DFT results

formula & symmetry & case & method & remark & ΔE_f [eV/atom] & experiment \\
\hline
LaScGeO5 & C2/c & - & DFT (LDA) & doubtful: it includes the strain energy of another functional's geometry & -3.24 & - \\
GaPdRhMg & F4̄3m, no. 216 & - & DFT (LDA) & - & -0.71 & - \\
orthorhombic Cu₃YBa₂O₇ & - & - & MS2 & - & -1.93 & formation enthalpy -2660 kJ/mol (solution calorimetry) \\
YSmGeI₂ & P3m1, no. 156 & - & r²SCAN+rVV10 & - & -1.45 & - \\
SnSrF₆ & Fm3̄m, no. 225 & - & DFT (LDA) & doubtful: it includes the strain energy of another functional's geometry & -3.26 & - \\
InGa2Al2P3Sb2 & Cm & - & DFT (r2SCAN) & - & -0.39 & - \\
B33 HfNi & Cmcm & no spin & DFT (r2SCAN) & - & -0.50 & HfNi (Cmcm): formation enthalpy -96.6 kJ/mol (298 K, direct synthesis calorimetry) \\
LaNi5Si3 & Cmcm & - & DFT (r2SCAN) & - & -0.70 & - \\
YTiTaO6 & P2/m & - & r²SCANh & - & -3.48 & - \\
Rb2U2NpS6 & C2/m & - & r²SCAN+rVV10 & - & -1.84 & - \\
Zn₂Ni₂MgLa & P3̄m1, no. 164 & - & DFT (r2SCAN) & - & -0.28 & - \\
RuHf₂N & Immm, no. 71 & - & DFT-PBEsol & - & -0.68 & - \\
Pd₆BC & P312, no. 149 & - & DFT (r2SCAN) & - & -0.06 & - \\
InScMgSiO₆ & R3, no. 146 & - & RPA@r²SCAN & - & -2.89 & - \\
ZnAuPtSr & R3m, no. 160 & - & DFT (LDA) & doubtful: it includes the strain energy of another functional's geometry & -0.59 & - \\
AuCa₄O₅ & I4/m, no. 87 & - & r²SCAN+D3(BJ) & doubtful: it includes the strain energy of another functional's geometry & -2.59 & - \\